Reported measurements

BaNaAlF6 (Pna21, Z = 8, diffraction) by measurement -> cell volume V 1003 Å³
UAs (face-centred cubic, Fm-3m, Z = 4) by measurement -> cell volume V 193 Å³
BaVO3 (Pm-3m, 5 atoms per cell, 295 K, Rietveld analysis of diffraction data) by measurement -> cell volume V 61.3 Å³
Zr9S2 (I41/amd, Z = 8, diffraction) by measurement -> cell volume V 1827 Å³
ZrW2O8 (cubic, P213, 44 atoms per cell) by measurement -> cell volume V 768.3 Å³
LiOH (P4/nmm, Z = 2, 298 K, X-ray powder diffraction) by measurement -> cell volume V 54.88 Å³
Mn3Al2Si3O12 (body-centred cubic, Ia-3d, Z = 8) by measurement -> cell volume V 1573 Å³
Mg12Nd (bct, I4/mmm, Z = 2, beta precipitate in Mg-Nd alloy) by measurement -> cell volume V 629.1 Å³
AgH6C6O4Cl (Cmcm, 72 atoms per cell, 18 K, diffraction) by measurement -> cell volume V 731.6 Å³
H4C5O3 (P21/c, Z = 4, 293 K, diffraction) by measurement -> cell volume V 495.4 Å³
PbGa2S4 (Fddd, 224 atoms per cell, single crystal, 300 K, single-crystal XRD) by measurement -> cell volume V 5143 Å³
Th2Ag (C16, I4/mcm, Z = 4) by measurement -> cell volume V 336.4 Å³
Er5(SiSb)2 (Cmce, 36 atoms per cell) by measurement -> cell volume V 907 Å³
CeNi5Sn (CeNi5Sn type, P63/mmc, 28 atoms per cell) by measurement -> cell volume V 411.1 Å³
AsS2NF10 (Pbca, Z = 8, diffraction) by measurement -> cell volume V 1778 Å³
EuNbO3 (Imma, Z = 4, 90 K, diffraction) by measurement -> cell volume V 258.4 Å³